Computed values

r2SCAN predicts that a (10-11) slab of hexagonal Ta2CP (P6_3/mmc) has a surface energy per unit area of 2.2 J/m2.

r2SCAN gives alpha-Na2MgPb (remark: metallic, and in good metals electrons carry most of the heat) a ratio of bulk modulus to shear modulus of 1.24, a speed of sound (longitudinal) of 3.44 km s⁻¹, a speed of sound (transverse waves) of 2.15 km s⁻¹, a mean sound velocity v_m of 2.37 km s⁻¹, a Debye temperature (Θ_D) of 231 K and a κ_min of 0.46 W/(m·K).

r2SCAN gives tetragonal Mg4Au5Bi (P4/mmm) an electronic density of states N(E_F) with SO coupling of 0.26 per eV per atom.

r2SCAN+rVV10 gives triclinic C12H15Cl2CoN4O (P-1) an O quadrupolar coupling magnitude of 8.64 MHz and a highest O NQR frequency of 2.34 MHz.

HSE06 + SOC predicts that n-type conduction in monoclinic InB3O6 (C2) has a Seebeck coefficient S at T = 300 K and doping concentration 1e+18 cm⁻³ of -430 μV/K, a Seebeck coefficient S at T = 300 K and doping concentration 1e+19 cm⁻³ of -237 μV/K and a Seebeck coefficient S at T = 300 K and doping concentration 1e+20 cm⁻³ of -82 μV/K.

r2SCAN+rVV10 gives triclinic ZnInAlTe2Se2 (P1) an average Zn vibrational frequency ω_av of 137 cm-1, an average In vibrational frequency ω_av of 121 cm-1, an average Al vibrational frequency ω_av of 295 cm-1, an average Te vibrational frequency ω_av of 109 cm-1 and an average Se vibrational frequency ω_av of 144 cm-1.

r2SCAN predicts that Sc3NiC4 (Immm) has a C_abs/V of a small sphere in water (400–700 nm) of 16 μm²/μm³ and a C_abs/V of a small sphere in water (700–1350 nm) of 7.4 μm²/μm³.

PBEsol predicts that tetragonal SnGeSi4 (I-4m2) (remark: without LO-TO splitting) has a highest Γ-point phonon frequency of 462 cm-1.

r2SCAN gives monoclinic LiBaBS3 (P2_1/c) a formation enthalpy of -1.5 eV/atom.

r2SCAN predicts that AgPd2F6 (C2/m) has a compression modulus of 16 GPa.

r2SCAN gives cubic MgTiPdAu (F-43m) a calculated electronic band gap E_g with SOC included of 0.00 eV.

Measurements on unstrained SiC (R3m) find a volume of 10.35 Å³/atom (diffraction). HSE06 gives 87R-SiC (R3m) (-1.2% biaxial strain in the (11-20) plane) a V/N of 10 A^3/atom.

optPBE-vdW gives hexagonal VPtAl (P6_3/mmc) (spins alternating (10-10) planes) (remark: doubtful) a magnetization M of 0.0 μB/atom.

r2SCAN+rVV10 predicts that a (51-2) slab of monoclinic La3Si3Cl2 (C2/m) (terminated by Cl (out of SiCl), with Si (out of SiCl) and La2Si2Cl beneath) has a vacuum work function of 3.4 eV.

r2SCAN predicts that Pr2Ni7 (R-3m) has a 11 component of the elastic stiffness tensor in Voigt notation of 206 GPa, a 12 component of the elastic stiffness tensor in Voigt notation of 114 GPa, a 13 component of the elastic stiffness tensor in Voigt notation of 91.3 GPa, a 33 component of the elastic stiffness tensor in Voigt notation of 223 GPa, a 44 component of the elastic stiffness tensor in Voigt notation of 55.2 GPa and a 14 component of the elastic stiffness tensor in Voigt notation of 6.2 GPa.

HSE03 predicts that phosphorus on the oxygen site (5-fold site) in monoclinic Ba2SrWO6 (C2/m) (1 in 24) has a calculated largest energy gap near the Fermi level of 1.196 eV, a calculated occupied-unoccupied gap of 1.196 eV, a cell spin magnetic moment of 1 μ_B and a maximum atom-resolved spin moment of 0.499 μ_B.

r2SCAN+rVV10 with HSE06 band edges predicts that a vacancy on the bromine sublattice in trigonal KInBr3 (P-3) (site 6g at 0.09 0.39 0.12) has a PL band width W(300 K) for hole capture by the -1 state of 0.51 eV.

r2SCAN gives a (11-20) slab of rhombohedral Ca2LaZn2Ga2 (R-3m) (8.8 Å film) a nearest-neighbor distance averaged over all atoms of 2.745 Å, a film thickness (nucleus to nucleus) of 6.740 Å and a smallest interatomic separation of 2.463 Å.

r2SCAN predicts that CeIrSi2 (Cmcm) has a C_abs/V of a small sphere in water (400–700 nm) of 20 μm²/μm³ and a C_abs/V of a small sphere in water (700–1350 nm) of 5.3 μm²/μm³.

r2SCAN predicts that Ru2MnGa (P4/mmm) has a largest sphere-integrated spin magnetisation of 3.17 μ_B.

Measurements on In2Se3 (phase not stated) find a formation enthalpy of -345.6 kJ/mol (298 K). r2SCAN+rVV10 gives γ-In2Se3 (P61) a formation enthalpy of -0.7 eV/atom.

r2SCAN predicts that a (21-31) slab of hexagonal MgCo3B2 (P6/mmm) (no spin) has a vacuum work function of 4.5 eV.

r2SCAN predicts that tetragonal La2TiRh4As3 (P-4m2) has a Rh–As nearest-neighbor distance of 2.48 Å, a Ti–Rh nearest-neighbor distance of 2.52 Å and a La–As nearest-neighbor distance of 3.16 Å.

r2SCAN gives hexagonal BeWN2 (P6_3mc) a formation enthalpy of -0.9 eV/atom.

r2SCAN + SOC predicts that holes in monoclinic As2Te5 (C2/m) (remark: The undoped crystal's own electrons and holes change the coefficient by 10 μV/K or more up to 10²⁰ per cm³ at 300 K, up to 10²⁰ at 600 K and up to 10²¹ at 900 K, and the second set's often at heavier doping and lower temperature too. Those values, of which some even have their sign reversed, hang on the overlap, and on giving electrons and holes the same relaxation time. r2SCAN can close a real gap. HSE06 gives these bands no gap) has a Seebeck coefficient S at T = 900 K and doping concentration 1e+18 cm⁻³ of -27 μV/K, a Seebeck coefficient S at T = 900 K and doping concentration 1e+19 cm⁻³ of -22 μV/K, a Seebeck coefficient S at T = 900 K and doping concentration 1e+20 cm⁻³ of 18 μV/K and a Seebeck coefficient S at T = 900 K and doping concentration 1e+21 cm⁻³ of 84 μV/K.

rVV10 predicts that trigonal Hf2Zr2S3Se5 (P3m1) (+3% biaxial strain in the (0001) plane, other dimensions held) has a frequency of the lowest Γ-point optical mode (negative values denote imaginary frequencies) of 13.36 cm-1.

r2SCAN+rVV10 shifted to the HSE06 gap gives monoclinic C2H6N4S (C2/c) a long-wavelength refractive index of 1.86, an ε_∞ of 3.46, a refractive index at 589 nm of 1.91, a long-wavelength Δn of 0.287, a birefringence at a wavelength of 589 nm of 0.323 and an Abbe number (ν_d) of 22.

MACE-MPA-0+D3(BJ) (machine-learned potential) predicts that triclinic BiSb3P4Se4 (P1) (on the lattice of BiSb3P4S4) has a frequency of the lowest Γ-point optical mode (negative values denote imaginary frequencies) of 26.15 cm-1.

r2SCAN predicts that tetragonal V2FeCo9 (P4/mmm) has an imaginary part of the dielectric constant due to interband transitions at 3 eV of 27 and an imaginary part of the dielectric constant due to interband transitions at 5 eV of 5.3.

r2SCAN gives Sr2AgZn4Ga3 (P-4m2) (remark: metallic, and in good metals electrons carry most of the heat) a ratio of bulk modulus to shear modulus of 2.16, a speed of sound (longitudinal) of 3.97 km s⁻¹, a speed of sound (transverse waves) of 2.13 km s⁻¹, a mean sound velocity v_m of 2.38 km s⁻¹, a Debye temperature (Θ_D) of 258 K and a κ_min of 0.61 W/(m·K).

at 0 K, r2SCAN gives orthorhombic LiCdPO4 (Pna2_1) a max. clamped EO coefficient r_ij of 1.31 pm/V, a maximum clamped n³r/ε (ε along the applied field) of 0.55 pm/V and a maximum clamped electro-optic figure of merit n³r of 6.2 pm/V.

optB86b-vdW gives PtGe2 (Pnnm) a crystallographic density D_x of 10.54 g/cc, a signed distance to the hull of all other phases (positive above) of -1 meV atom⁻¹ and a Fermi-level density of states of 0.36 per eV per atom.